DFT results

Experiment gives Tm (P63/mmc) a shear modulus of 30.4 GPa, a Young's modulus of 74 GPa (hcp, 300 K), a Poisson's ratio of 0.213 (hcp), a C11 of 92.5 GPa (ultrasonic velocities at room temperature) and a C12 of 33.5 GPa (ultrasonic velocities at room temperature). revPBE gives hcp Tm (P63/mmc) an isotropic modulus of rigidity of 29.4 GPa, a Young's modulus of a randomly oriented polycrystal of 71.7 GPa, a polycrystalline Poisson's ratio ν of 0.222, an elastic modulus C11 of 83.2 GPa, an elastic modulus C12 of 26.4 GPa and an elastic modulus C13 of 20.4 GPa. rVV10 gives B1 YbTe an isotropic modulus of rigidity of 28.0 GPa, a Young's modulus of a randomly oriented polycrystal of 68.4 GPa, a polycrystalline Poisson's ratio ν of 0.222, an elastic modulus C11 of 106 GPa, an elastic modulus C12 of 8.5 GPa and an elastic modulus C13 of 8.5 GPa. revPBE+D3 gives bertrandite (Be4Si2O7(OH)2) an isotropic modulus of rigidity of 76.7 GPa, a Young's modulus of a randomly oriented polycrystal of 169 GPa, a polycrystalline Poisson's ratio ν of 0.101, an elastic modulus C11 of 201 GPa, an elastic modulus C12 of 5.4 GPa and an elastic modulus C13 of 19.6 GPa. optB86b-vdW gives MnSiO3 (P21/c) an isotropic modulus of rigidity of 40.5 GPa, a Young's modulus of a randomly oriented polycrystal of 105 GPa, a polycrystalline Poisson's ratio ν of 0.295, an elastic modulus C11 of 133 GPa, an elastic modulus C12 of 57.4 GPa and an elastic modulus C13 of 59.0 GPa. In the lab, FeCr2O4 (Fd-3m) shows a shear modulus of 104.9 GPa (chromite, spinel, single crystal, 298 K), a C11 of 322.5 GPa (chromite, single crystal, 298 K) and a C12 of 144 GPa (chromite, spinel, single crystal, 298 K). RPBE gives chromite (FeCr2O4) an isotropic modulus of rigidity of 66.3 GPa, a Young's modulus of a randomly oriented polycrystal of 175 GPa, a polycrystalline Poisson's ratio ν of 0.321, an elastic modulus C11 of 226 GPa, an elastic modulus C12 of 131 GPa and an elastic modulus C13 of 131 GPa. Measurements on NiFe2O4 (Fd-3m) find a Young's modulus of 180 GPa and a Poisson's ratio of 0.327 (polycrystal, 298 K). Measurements on NiFe2O4 (trevorite, Fd-3m) find a shear modulus of 71.3 GPa (ultrasonic). DFT (PBEsol) predicts that inverse spinel NiFe2O4 (Imma) has an isotropic modulus of rigidity of 59.7 GPa, a Young's modulus of a randomly oriented polycrystal of 162 GPa and a polycrystalline Poisson's ratio ν of 0.358. When GaAs (F-43m) is measured, the shear modulus is 46.6 GPa, the Young's modulus is 119 GPa (single crystal), the Poisson's ratio is 0.25, the C11 is 118.8 GPa (single crystal, 300 K) and the C12 is 53.8 GPa (cubic, single crystal). rVV10 gives zinc-blende GaAs (F-43m) an isotropic modulus of rigidity of 37.9 GPa, a Young's modulus of a randomly oriented polycrystal of 93.4 GPa, a polycrystalline Poisson's ratio ν of 0.232, an elastic modulus C11 of 93.3 GPa, an elastic modulus C12 of 40.5 GPa and an elastic modulus C13 of 40.5 GPa. Experimentally, CuInSe2 (I-42d) has a shear modulus of 21.81 GPa (polycrystal, 295 K, from pulse-echo speeds of sound), a Young's modulus of 68.8 GPa (chalcopyrite, ultrasound) and a Poisson's ratio of 0.35 (polycrystal, 295 K, from pulse-echo speeds of sound). rev-vdW-DF2 predicts that chalcopyrite CuInSe2 (I-42d) has an isotropic modulus of rigidity of 20.4 GPa, a Young's modulus of a randomly oriented polycrystal of 54.7 GPa, a polycrystalline Poisson's ratio ν of 0.339, an elastic modulus C11 of 72.2 GPa, an elastic modulus C12 of 48.6 GPa and an elastic modulus C13 of 48.7 GPa. When Bi2S3 (Pnma) is measured, the Young's modulus is 41.5 GPa. revTPSS gives bismuthinite (Bi2S3) (Pnma) an isotropic modulus of rigidity of 20.5 GPa, a Young's modulus of a randomly oriented polycrystal of 50.9 GPa, a polycrystalline Poisson's ratio ν of 0.241, an elastic modulus C11 of 40.4 GPa, an elastic modulus C12 of 20.9 GPa and an elastic modulus C13 of 15.3 GPa. B3LYP gives monoclinic InNbO4 an isotropic modulus of rigidity of 66.6 GPa, a Young's modulus of a randomly oriented polycrystal of 177 GPa, a polycrystalline Poisson's ratio ν of 0.332, an elastic modulus C11 of 260 GPa, an elastic modulus C12 of 139 GPa and an elastic modulus C13 of 146 GPa. Measurements on AgCl (Fm-3m) find a shear modulus of 8.1 GPa (rocksalt), a Young's modulus of 20 GPa, a Poisson's ratio of 0.41 (cerargyrite), a C11 of 60.1 GPa (single crystal, 293 K, ultrasonic) and a C12 of 36 GPa (NaCl structure). vdW-DF2 predicts that B1 AgCl has an isotropic modulus of rigidity of 7.96 GPa, a Young's modulus of a randomly oriented polycrystal of 22.3 GPa, a polycrystalline Poisson's ratio ν of 0.402, an elastic modulus C11 of 50.9 GPa, an elastic modulus C12 of 31.6 GPa and an elastic modulus C13 of 31.6 GPa. As measured, LiCaAlF6 (P-31c) has a Young's modulus of 96 GPa (trigonal, 300 K). r²SCAN+rVV10 gives LiCaAlF6 (P-31c) an isotropic modulus of rigidity of 39.8 GPa, a Young's modulus of a randomly oriented polycrystal of 102 GPa, a polycrystalline Poisson's ratio ν of 0.281, an elastic modulus C11 of 128 GPa, an elastic modulus C12 of 48.4 GPa and an elastic modulus C13 of 57.5 GPa. B3LYP gives filled skutterudite PrFe4P12 an isotropic modulus of rigidity of 117 GPa, a Young's modulus of a randomly oriented polycrystal of 275 GPa, a polycrystalline Poisson's ratio ν of 0.172, an elastic modulus C11 of 300 GPa, an elastic modulus C12 of 59.7 GPa and an elastic modulus C13 of 59.7 GPa. Experiment gives UO2 (Fm-3m) a shear modulus of 87.6 GPa (298 K, isotropic average from single-crystal elastic constants), a Young's modulus of 200 GPa (typical ceramic), a Poisson's ratio of 0.319 (cubic, polycrystal, 293 K, isotropic average from single-crystal data), a C11 of 396 GPa (298 K, ultrasonic pulse) and a C12 of 121 GPa (single crystal, 300 K). revPBE gives uraninite (UO2) an isotropic modulus of rigidity of 81.7 GPa, a Young's modulus of a randomly oriented polycrystal of 214 GPa, a polycrystalline Poisson's ratio ν of 0.310, an elastic modulus C11 of 358 GPa, an elastic modulus C12 of 104 GPa and an elastic modulus C13 of 104 GPa. In the lab, PbTe (Fm-3m) shows a shear modulus of 21.1 GPa (300 K, from measured sound speeds, ultrasonic pulse-echo), a Young's modulus of 56 GPa (cubic, polycrystal, 293 K), a Poisson's ratio of 0.26, a C11 of 107.95 GPa (altaite, 298 K) and a C12 of 7 GPa (single crystal, 300 K). OFR2 predicts that rock-salt PbTe has an isotropic modulus of rigidity of 27.3 GPa, a Young's modulus of a randomly oriented polycrystal of 68.0 GPa, a polycrystalline Poisson's ratio ν of 0.247, an elastic modulus C11 of 124 GPa, an elastic modulus C12 of 5.0 GPa and an elastic modulus C13 of 5.0 GPa. In experiments on HfV2 (Fd-3m), the Poisson's ratio is 0.37 (300 K, ultrasonic), the C11 is 128 GPa (Laves C15, 200 K) and the C12 is 102 GPa (Laves C15, 200 K). DFT (r2SCAN) predicts that C15 HfV2 (Fd-3m) has an isotropic modulus of rigidity of 35.2 GPa, a Young's modulus of a randomly oriented polycrystal of 96.0 GPa, a polycrystalline Poisson's ratio ν of 0.365, an elastic modulus C11 of 152 GPa, an elastic modulus C12 of 82.4 GPa and an elastic modulus C13 of 105 GPa. Experiment gives V (Im-3m) a shear modulus of 46.7 GPa (A2), a Young's modulus of 127 GPa, a Poisson's ratio of 0.36 (commercial-purity metal), a C11 of 230 GPa (single crystal, 298 K) and a C12 of 120 GPa (single crystal, 298 K). PBE+D3 predicts that bcc V has an isotropic modulus of rigidity of 38.5 GPa, a Young's modulus of a randomly oriented polycrystal of 109 GPa, a polycrystalline Poisson's ratio ν of 0.409, an elastic modulus C11 of 297 GPa, an elastic modulus C12 of 151 GPa and an elastic modulus C13 of 151 GPa. r²SCAN+D4 predicts that scheelite-type BaWO4 (I41/a) has an isotropic modulus of rigidity of 26.8 GPa, a Young's modulus of a randomly oriented polycrystal of 70.8 GPa, a polycrystalline Poisson's ratio ν of 0.320, an elastic modulus C11 of 102 GPa, an elastic modulus C12 of 60.5 GPa and an elastic modulus C13 of 45.7 GPa. In the lab, Ca3Ga3TaSi2O14 (P321) shows a C11 of 156.3 GPa (impedance and pulse-echo), a C12 of 75.2 GPa (impedance and pulse-echo) and a C13 of 70.6 GPa (4.2 K, ultrasonic pulse-echo). PBE+D3 gives langasite-type Ca3Ga3TaSi2O14 an isotropic modulus of rigidity of 36.4 GPa, a Young's modulus of a randomly oriented polycrystal of 98.1 GPa, a polycrystalline Poisson's ratio ν of 0.345, an elastic modulus C11 of 149 GPa, an elastic modulus C12 of 73.3 GPa and an elastic modulus C13 of 75.9 GPa. When CuGaTe2 (I-42d) is measured, the Young's modulus is 60.4 GPa (chalcopyrite, ultrasound). RPBE predicts that chalcopyrite CuGaTe2 (I-42d) has an isotropic modulus of rigidity of 23.3 GPa, a Young's modulus of a randomly oriented polycrystal of 58.9 GPa, a polycrystalline Poisson's ratio ν of 0.263, an elastic modulus C11 of 62.0 GPa, an elastic modulus C12 of 31.2 GPa and an elastic modulus C13 of 31.0 GPa. Experimentally, PbS (Fm-3m) has a shear modulus of 31.9 GPa (295 K, Voigt-Reuss-Hill average of measured elastic constants), a Young's modulus of 71.5 GPa (galena), a Poisson's ratio of 0.28 (300 K, ultrasonic pulse-echo), a C11 of 126.1 GPa (rock salt, 300 K) and a C12 of 29.8 GPa (cubic). DFT-LDA predicts that galena (PbS) (Fm-3m) has an isotropic modulus of rigidity of 33.3 GPa, a Young's modulus of a randomly oriented polycrystal of 85.2 GPa, a polycrystalline Poisson's ratio ν of 0.279, an elastic modulus C11 of 162 GPa, an elastic modulus C12 of 15.1 GPa and an elastic modulus C13 of 15.1 GPa. revTPSS predicts that rock-salt CaTe (Fm-3m) has an isotropic modulus of rigidity of 24.9 GPa, a Young's modulus of a randomly oriented polycrystal of 61.2 GPa, a polycrystalline Poisson's ratio ν of 0.229, an elastic modulus C11 of 87.7 GPa, an elastic modulus C12 of 12.6 GPa and an elastic modulus C13 of 12.6 GPa. BEEF-vdW gives hexagonal CrH an isotropic modulus of rigidity of 157 GPa, a Young's modulus of a randomly oriented polycrystal of 388 GPa, a polycrystalline Poisson's ratio ν of 0.235, an elastic modulus C11 of 427 GPa, an elastic modulus C12 of 163 GPa and an elastic modulus C13 of 139 GPa. As measured, Dy (P63/mmc) has a shear modulus of 25.4 GPa (low reliability), a Young's modulus of 63.4 GPa (polycrystal, 298 K), a Poisson's ratio of 0.247, a C11 of 74.66 GPa (α, hcp, single crystal, 298 K, adiabatic), a C12 of 26.16 GPa (α, hcp, single crystal, 298 K, adiabatic) and a C13 of 22.33 GPa (α, hcp, single crystal, 298 K, adiabatic). revPBE+D3 gives hcp Dy (P63/mmc) an isotropic modulus of rigidity of 26.8 GPa, a Young's modulus of a randomly oriented polycrystal of 66.0 GPa, a polycrystalline Poisson's ratio ν of 0.231, an elastic modulus C11 of 73.2 GPa, an elastic modulus C12 of 19.5 GPa and an elastic modulus C13 of 23.7 GPa. Experiment gives Be (P63/mmc) a shear modulus of 150 GPa (polycrystal), a Young's modulus of 303 GPa (hcp), a Poisson's ratio of 0.08 (I-70A commercial grade), a C11 of 292 GPa (hcp, 298 K), a C12 of 26.7 GPa (hcp, single crystal, 298 K) and a C13 of 14 GPa (single crystal, 300 K). MS2 gives Be (P63/mmc) an isotropic modulus of rigidity of 168 GPa, a Young's modulus of a randomly oriented polycrystal of 350 GPa, a polycrystalline Poisson's ratio ν of 0.0403, an elastic modulus C11 of 328 GPa, an elastic modulus C12 of 22.4 GPa and an elastic modulus C13 of 16.1 GPa. Experiment gives Gd (P63/mmc) a shear modulus of 22.3 GPa (low reliability), a Young's modulus of 56.2 GPa, a Poisson's ratio of 0.254 (hcp), a C11 of 67.8 GPa (hexagonal, single crystal, 298 K), a C12 of 25.59 GPa (single crystal, 300 K) and a C13 of 21.32 GPa (hexagonal, single crystal, 298 K). vdW-DF-cx predicts that hcp Gd (P63/mmc) has an isotropic modulus of rigidity of 23.8 GPa, a Young's modulus of a randomly oriented polycrystal of 59.0 GPa, a polycrystalline Poisson's ratio ν of 0.238, an elastic modulus C11 of 73.8 GPa, an elastic modulus C12 of 25.3 GPa and an elastic modulus C13 of 16.2 GPa. Experiment gives WC (P-6m2) a shear modulus of 270 GPa (ceramic, typical value), a Young's modulus of 710 GPa, a Poisson's ratio of 0.22 (298 K), a C11 of 720 GPa (single crystal), a C12 of 254 GPa (single crystal) and a C13 of 267 GPa (single crystal). OFR2 gives hexagonal WC (P-6m2) an isotropic modulus of rigidity of 285 GPa, a Young's modulus of a randomly oriented polycrystal of 690 GPa, a polycrystalline Poisson's ratio ν of 0.211, an elastic modulus C11 of 714 GPa, an elastic modulus C12 of 240 GPa and an elastic modulus C13 of 183 GPa.